Computed values

In experiments on BeTe (F-43m), the linear thermal expansion coefficient is 7.66 10⁻⁶/K (300 K, handbook value). When orthorhombic BeTe (space group Cmc2_1) is calculated with GGA-PBEsol, the mean linear expansion coefficient α at room temperature is 7.048 ×10⁻⁶ K⁻¹, the mean Gruneisen parameter ⟨γ⟩ (300 K) is 0.823, the heat capacity at constant pressure (300 K) is 41.26 J/(mol K) and the S_298.15 is 53.10 J/(mol K).
We ran r2SCAN+U on monoclinic BaMo3B4O12 (space group C2) and found that its isochoric molar heat capacity at 50 K is 46 J/(mol K), its isochoric molar heat capacity at 100 K is 130 J/(mol K), its isochoric molar heat capacity at 200 K is 246 J/(mol K), its isochoric molar heat capacity at 298 K is 318 J/(mol K), its isochoric molar heat capacity at 600 K is 424 J/(mol K) and its isochoric molar heat capacity at 1000 K is 468 J/(mol K).
We ran r²SCAN on tetragonal ZnCuPd6 (space group P4/mmm) and found that its energy above the convex hull is 25 meV atom⁻¹, its cohesive energy (E_coh) is 3.94 eV/atom, its total density of states (TDOS) at EF is 1.07 per eV per atom, its unrenormalised electronic heat capacity coefficient is 20.08 mJ/(mol K²) and its theoretical density is 11.12 g/cc.
When PtIn (In → Al substitution at 2 of 10 In sites) is calculated with r²SCAN, the volume change on formation from the elements is -8.16 %, the enthalpy of formation from the elements is -0.6669 eV/atom and the energy above the convex hull of competing phases is 0.0287 eV/atom.
We ran r²SCAN on hexagonal Cu2Ca2AsP (space group P-6m2) and found that its energy above the convex hull is 8 meV atom⁻¹, its cohesive energy (E_coh) is 4.00 eV/atom, its total density of states (TDOS) at EF is 0.02 per eV per atom, its unrenormalised electronic heat capacity coefficient is 0.30 mJ/(mol K²) and its theoretical density is 4.54 g/cc.
When hexagonal NiCo3 (space group P6_3/mmc) is calculated with r²SCAN, the energy above the convex hull is 0.0 meV atom⁻¹, the cohesive energy (E_coh) is 4.73 eV/atom, the total density of states (TDOS) at EF is 0.50 per eV per atom, the unrenormalised electronic heat capacity coefficient is 4.68 mJ/(mol K²) and the theoretical density is 9.22 g/cc.
When trigonal In2Zn2Au4Ca3 (space group P-3m1) is calculated with r²SCAN, the energy above the convex hull is 67 meV atom⁻¹, the cohesive energy (E_coh) is 3.12 eV/atom, the total density of states (TDOS) at EF is 0.41 per eV per atom, the unrenormalised electronic heat capacity coefficient is 10.7 mJ/(mol K²), the theoretical density is 8.35 g/cc and the heat of formation with spin-orbit effects included is -0.607 eV/atom.
When cubic Ni8N (space group Fm-3m) is calculated with PBEsol+DMFT, the γel is 87.633 mJ/(mol K²).
We ran PBEsol+DMFT on YTiPO (space group P4/nmm) and found that its γel is 5.184 mJ/(mol K²).
We ran r2SCAN+rVV10 on Sr6IrBi2 (space group P-62m) and found that its energy above the convex hull is 66 meV atom⁻¹, its cohesive energy (E_coh) is 3.37 eV/atom, its total density of states (TDOS) at EF is 0.29 per eV per atom, its unrenormalised electronic heat capacity coefficient is 6.12 mJ/(mol K²) and its theoretical density is 5.94 g/cc.
We ran r²SCAN on hexagonal Ru3Y3Ge2Si (space group P-62m) and found that its energy above the convex hull is 15 meV atom⁻¹, its cohesive energy (E_coh) is 5.67 eV/atom, its total density of states (TDOS) at EF is 0.28 per eV per atom, its unrenormalised electronic heat capacity coefficient is 5.85 mJ/(mol K²) and its theoretical density is 7.61 g/cc.
When tetragonal Pt7NiSi4 (space group P-42m) is calculated with r2SCAN, harmonic, the r2SCAN upper-to-lower edge frequency ratio of the lowest phonon band gap (1 if no gap) is 1.50, the zero-point energy (r2SCAN) is 36.6 meV atom⁻¹ and the r²SCAN-calculated S_vib at 298 K is 378 J/(mol K).
In the lab, ZnO (zincite, P63mc) shows a heat capacity of 40.25 J/(mol K) (298 K). We ran r2SCAN, quasi-harmonic to first order, at constant pressure, with the electrons' part, if any on rock-salt ZnO (space group Fm-3m) and found that its CP (r²SCAN, T = 300 K) is 44.0 J/(mol K).
We ran r2SCAN+rVV10 on amorphous Ge47S53 (remark: a learned potential made the glass) and found that its lattice vibrational entropy at room temperature is 3.96 k_B per atom and its phonon zero-point energy is 36.7 meV atom⁻¹.
We ran PBEsol+DMFT on trigonal Pb2Ni2LaCa (space group P-3m1) and found that its γel is 16.050 mJ/(mol K²).
We ran r²SCAN on CuPt-type AgPt and found that its energy above the convex hull is 0.0 meV atom⁻¹, its cohesive energy (E_coh) is 4.36 eV/atom, its total density of states (TDOS) at EF is 0.39 per eV per atom, its unrenormalised electronic heat capacity coefficient is 1.82 mJ/(mol K²), its theoretical density is 15.7 g/cc and its heat of formation with spin-orbit effects included is -0.068 eV/atom.